{"compound": "ordered K1.5Na0.5UTe3", "space_group": "C2/m, monoclinic", "method": "r2SCAN+rVV10", "net moment [μB per atom]": 0.33}
{"compound": "Cr3O5(OH)", "space_group": "Cm, monoclinic", "method": "r2SCAN+U", "magnetisation [T]": 0.88, "spin polarisation at Fermi level [%]": 100}
{"compound": "Bi3ZrIr4O14 (11-20) surface", "space_group": "R-3m, rhombohedral", "method": "r²SCAN", "work function [eV]": 4.56}
{"compound": "NiCuAl", "space_group": "Pnma", "method": "r²SCAN", "plasma frequency [eV]": 5.73, "rms Fermi velocity [×10⁵ m/s]": 6.92, "resistivity times mean free path [×10⁻¹⁶ Ω m²]": 10.8, "lowest plasma frequency [eV]": 4.58, "highest plasma frequency [eV]": 7.23, "resistivity times mean free path along best axis [×10⁻¹⁶ Ω m²]": 7.39}
{"compound": "chromium(III) oxychloride (CrOCl)", "space_group": "Pmmn, orthorhombic", "method": "HSE06", "electronic permittivity": 4.04, "refractive index": 2.01, "birefringence": 0.289, "reflectance below the gap": 0.113, "electronic polarisability [Å³ per formula unit]": 5.70}
{"compound": "Ho6WO12", "space_group": "R-3, rhombohedral", "method": "r²SCAN", "lattice thermal conductivity in its best direction at 300 K by the Boltzmann equation in r2SCAN [W/(m K)]": 5.10}
{"compound": "Fr2AgYBr2Cl4", "space_group": "I4/mmm", "method": "PET-MAD-S 1.6 (machine-learned potential)", "energy of formation [eV per atom]": -2.07}
{"compound": "PbBiVO5", "space_group": "P-1, triclinic", "system": "ε_[001] = -1.5%, uniaxial", "experiment": "PbBiVO5 (P-1): a = 5.609, b = 7.111, c = 7.298 Å (298 K, X-ray and neutron diffraction, on the paper's own axes)", "method": "r²SCAN", "remark": "doubtful: two programs disagree under PBEsol", "lattice constant a [Å]": 5.961}
{"compound": "SrCaGe", "space_group": "P-62m", "method": "r²SCAN", "energy above hull [meV/atom]": 42, "cohesive energy [eV/atom]": 3.27, "density [g/cm³]": 3.62}
{"compound": "YScNi2Al4", "space_group": "Amm2, orthorhombic", "method": "r²SCAN", "interband ε2 (3 eV)": 11, "interband ε2 (5 eV)": 10}
{"compound": "Rb2MnSnBr6", "space_group": "Fm-3m, cubic", "system": "Mössbauer hyperfine parameters of 119Sn", "method": "r2SCAN+rVV10", "isomer shift against CaSnO3 or SnO2 (Sn) [mm/s]": 4.16, "quadrupole splitting (Sn) [mm/s]": 0.03, "field gradient Vzz (Sn) [×10²¹ V/m²]": -0.35, "field gradient's asymmetry (Sn)": 0.00}
{"compound": "MgAu2F8", "space_group": "C2/m, monoclinic", "method": "HSE06+D3(BJ)", "computed band gap [eV]": 3.92}
{"compound": "InGaAl8As4P6", "space_group": "Pm", "method": "TPSS", "computed smallest direct gap [eV]": 1.435}
{"compound": "Ba3Ag2In3", "space_group": "Cmcm", "method": "r²SCAN", "field gradient Vzz (Ag) [×10²¹ V/m²]": 8.61, "field gradient's asymmetry (Ag)": 0.05}
{"compound": "Ca3Ir3Ge8", "space_group": "C2/m, monoclinic", "method": "r²SCAN", "resistivity times mean free path along worst axis [×10⁻¹⁶ Ω m²]": 42.1}
{"compound": "FeCo2Ni5", "space_group": "P2/m, monoclinic", "method": "r²SCAN", "density of states within about 0.4 eV of the Fermi level [states/eV per atom]": 0.900, "spin polarisation near the Fermi level [%]": -69.43, "highest zone-centre vibration of the computed cell [cm⁻¹]": 286.4, "largest spin moment on one atom [μB]": 3.038, "energy of mixing from Co3Ni5 and Fe3Ni5 in the P2/m structure [meV/atom]": -0.756}
{"compound": "TiGa2Al", "space_group": "I-4m2, tetragonal", "method": "r²SCAN", "quadrupole coupling size (Al) [MHz]": 3.88, "highest NQR line (Al) [MHz]": 1.16}
{"compound": "BaPdCuSb2 (100) surface", "space_group": "P4/nmm, tetragonal", "system": "film thickness 7.0 Å", "method": "r²SCAN", "surface energy [J/m²]": 0.74}
{"compound": "Li4Cr5Ti3O16", "space_group": "Cm, monoclinic", "method": "r2SCAN+U", "net moment [μB per atom]": 0.50}
{"compound": "LaPdMnGe2", "space_group": "F222, orthorhombic", "method": "PBEsol+DMFT", "largest lasting moment of a d shell in the paramagnet [μB]": 3.336, "largest instantaneous moment of a d shell [μB]": 3.526}
{"compound": "ordered NaInTe0.5Se1.5", "space_group": "C2, monoclinic", "method": "PBEsol", "bulk modulus [GPa]": 22}
{"compound": "KYP2O6", "space_group": "C2/c, monoclinic", "method": "r²SCAN", "mean electron mass [electron masses]": 1.10}
{"compound": "Sn4Se7S", "space_group": "R3m", "method": "PBEsol", "shear modulus (Hill average) [GPa]": 21.79, "Young's modulus (Hill average) [GPa]": 54.19, "highest zone-centre vibration of the computed cell [cm⁻¹]": 277.7, "energy of mixing from SnS2 and SnSe2 in the Fd-3m structure [meV/atom]": 1.995, "Poisson's ratio (Hill average)": 0.244, "longitudinal speed of sound in a polycrystal [km/s]": 3.378}
{"compound": "I-42d SiO2(100) on Pm-3m ScF3(110)", "method": "r2SCAN+rVV10", "shortest distance across [Å]": 1.62}
{"compound": "CuMn3Sn2S8", "space_group": "R3m", "system": "at 300 K", "method": "r²SCAN", "remark": "metallic, and in good metals electrons carry most of the heat; the lattice part leaves out scattering by electrons, so may be too high", "lattice thermal conductivity within one 100 nm grain (a) [W/(m K)]": 2.0, "lattice thermal conductivity within one 100 nm grain (b) [W/(m K)]": 2.0, "lattice thermal conductivity within one 100 nm grain (c) [W/(m K)]": 2.2}
{"compound": "Tl2PbHfSe4", "space_group": "C2/c, monoclinic", "method": "r2SCAN+rVV10", "hole mass (at 5° from the normal to the bc plane) [m_e]": 0.20, "hole mass (along b) [m_e]": 0.41, "hole mass (at 5° from c) [m_e]": 0.51}
{"compound": "Ba2Mg6AgAl", "space_group": "R-3m, rhombohedral", "method": "r²SCAN", "remark": "metallic, and in good metals electrons carry most of the heat", "bulk over shear modulus": 1.63, "longitudinal sound speed [km/s]": 4.33, "transverse sound speed [km/s]": 2.52, "mean sound speed [km/s]": 2.79, "Debye temperature [K]": 268, "minimum lattice thermal conductivity [W/(m K)]": 0.54}
{"compound": "Zr3AlS", "space_group": "Cmcm", "method": "r²SCAN", "shear modulus [GPa]": 55.8, "Young's modulus [GPa]": 145, "Poisson ratio": 0.30, "density [g/cm³]": 5.48, "hydrostatic bulk modulus [GPa]": 122, "universal anisotropy index": 2.5}
{"compound": "YCo2SiB", "space_group": "I4mm, tetragonal", "method": "r²SCAN", "energy of formation [eV per atom]": -0.57}
{"compound": "TiTaB2 (110) surface", "space_group": "I4_1md, tetragonal", "method": "r²SCAN", "work function [eV]": 4.22}
{"compound": "K2NiF4-type dicalcium silicate", "system": "(100) biaxial strain, ε = -1%", "method": "HSE06", "lowest optical phonon at the zone centre (negative if imaginary) [cm⁻¹]": 201.7}
{"compound": "PaGe3", "space_group": "Pm-3m, cubic", "method": "r²SCAN", "plasma frequency [eV]": 6.94, "rms Fermi velocity [×10⁵ m/s]": 7.60, "resistivity times mean free path [×10⁻¹⁶ Ω m²]": 8.23}